Values from experiment

| compound | cell volume [Å³], lab-measured |
|---|---|
| GdSi2 (I41/amd, Z = 4) | 225.7 |